First-principles data

At the DFT (r2SCAN) level, In2SnO5 (space group Cmcm) (at a temperature of 600 K) shows a frequency below which heat is carried (50%) of 61 cm-1 and a frequency below which heat is carried (90%) of 201 cm-1.

According to a dielectric-dependent hybrid + SOC, Ba0.5Sr0.5HfO3/LaYO3 on Ba0.5Sr0.5HfO3(001) has a hole barrier from the first layer into the second of -0.337 eV, a theoretical first layer's gap of 6.000 eV and a theoretical second layer's gap of 6.856 eV.

According to DFT (PBEsol), Mg2Sc2Au3Zn (space group P-4m2) has an elastic constant C33 of 128.3 GPa, an elastic constant C44 of 61.68 GPa, a Poisson's ratio (Hill average) of 0.318, a longitudinal speed of sound in a polycrystal of 4.067 km/s, a transverse speed of sound in a polycrystal of 2.102 km/s and an elastic Debye temperature of 268.4 K.

According to DFT (r2SCAN), Ag2ZnF8 (space group P21/c) (at a temperature of 300 K) has a lattice thermal conductivity of 1.8 W/(m K), an isotopically pure lattice thermal conductivity of 1.8 W/(m K), a lattice thermal conductivity in 100 nm grains of 1.5 W/(m K), a lattice thermal diffusivity of 0.68 mm²/s, an isochoric heat capacity of 2.62 MJ/(m³ K) and a heat capacity weighted anharmonic linewidth percent of frequency of 4.1.

At the rVV10 level, MnFeCo3PtNi2 (space group P2/m) shows a net magnetic moment of 1.4 μB/atom.

At the DFT (r2SCAN) level, TiRhIr6 (space group Fm-3m) (remark: metallic, and in good metals electrons carry most of the heat) shows an electronic thermal conductivity by Wiedemann Franz at 300 K of 75 W/(m K), a bulk over shear modulus of 1.57, a longitudinal sound speed of 5.70 km/s, a transverse sound speed of 3.34 km/s, a mean sound speed of 3.70 km/s, a Debye temperature of 456 K and a minimum lattice thermal conductivity of 1.2 W/(m K).

At the DFT (LDA) level, Sc2SbTe (space group P4/mmm) shows a volume of 24 Å³/atom.

At the DFT (r2SCAN) level, CaTaO2N (space group Pmc21) (at 600 K) shows a cubic forces at classical thermal displacements percent of harmonic of 19, a four phonon percent of heat carrying phonons scattering of 13 and a tunnelling percent of conductivity of 37.

At the DFT (r2SCAN) level, Hf2CrAl3 (space group R-3m) shows a nearest neighbours (Cr–Al) of 2.61 Å and a nearest neighbours (Hf–Al) of 3.02 Å.

According to DFT (r2SCAN), a (221)-oriented Cu3Au-type VPt3 surface has a work function of 4.9 eV.

At the r2SCAN+rVV10 level, Cs6WCl12 (space group R-3) shows an energy above hull of 111 meV/atom, a cohesive energy of 3.30 eV/atom, a density of 2.80 g/cm³ and a formation energy with spin-orbit coupling of -1.778 eV/atom.

At the r2SCAN+U+rVV10 level, molybdenum tribromide (MoBr3) (space group P63/mcm) shows a volume of 30 Å³/atom. When MoBr3 (Pmmn) is measured, the volume is 28.70 Å³/atom (298 K, diffraction).

According to PET-MAD-S 1.6 (machine-learned potential), KHBr2 (space group I4/mcm) (remark: without LO-TO splitting) has a highest zone-center phonon frequency of 804 cm-1.

According to DFT (r2SCAN), YRhF6 (space group R-3) has a distance to the next valence band of 0.00 eV.

According to MACE-MPA-0 (machine-learned potential), Co2PtAl4 (space group Imm2) has a formation energy of -0.4 eV/atom.

According to DFT (r2SCAN), a (101)-oriented Ba3Ge2N2 surface (space group P21/m) has a work function of 2.3 eV.

According to r2SCAN+rVV10, LaGeBi (space group Cmcm) has a shear modulus of 40.9 GPa, a Young's modulus of 101 GPa, a Poisson ratio of 0.24, a density of 8.22 g/cm³, a hydrostatic bulk modulus of 62.9 GPa and a universal anisotropy index of 0.36.

At the r2SCAN+rVV10 level, rhombohedral InSe(0001) covered by orthorhombic SrZnO2(001) shows a work of separation of 0.457 J/m², a shortest distance across of 2.95 Å and an interface dipole of 0.00917 eV.

According to DFT (r2SCAN), ErFeB4 (space group Pbam) has an elastic constant (C44) of 176 GPa, an elastic constant (C55) of 180 GPa and an elastic constant (C66) of 236 GPa.

According to DFT (r2SCAN), ScTa3C4 (space group Cmmm) has a colour CIELAB (L*) of 62, a colour CIELAB (a*) of 3, a colour CIELAB (b*) of -8 and a colour CIELAB (C*) of 8.

According to r2SCAN with HSE06 band edges, the Tb_Cd defect in K2Cd(SeO3)2 (space group R-3m) (in the growth limit that most favours this defect) has a formation energy with Fermi level at valence band top (charge +1) of -1.96 eV, a formation energy with Fermi level at valence band top (charge 0) of 2.63 eV and a formation energy with Fermi level at valence band top (charge -1) of 6.53 eV.

At the DFT (r2SCAN) level, YPd2Zn (space group Pmmn) shows a field gradient Vzz (Y) of 3.05 ×10²¹ V/m², a field gradient's asymmetry (Y) of 0.42, a field gradient Vzz (Pd) of 4.00 ×10²¹ V/m², a field gradient's asymmetry (Pd) of 0.32, a quadrupole coupling size (Pd) of 63.8 MHz and a highest NQR line (Pd) of 18.8 MHz.

At the r2SCAN shifted to the HSE06 gap level, ordered Ba0.5Ca0.5Hf0.5Zr0.5O3 (space group F-43m) shows an onset of direct absorption at 10 per μm of 5.92 eV, a direct absorption at 589 nm of 0.00 per μm and an efficiency of an ideal solar cell 0.5 μm thick by direct absorption of 0.0 %.

At the hybrid DFT (HSE06) level, the Va_O defect in lanthanum calcium oxyborate (Ca4LaO(BO3)3) (space group Cm) (at (0.17, 0, 0.08), Wyckoff 2a) shows a transition level above valence band (-1/-2) of 5.88 eV and a transition level below conduction band (-1/-2) of 0.18 eV.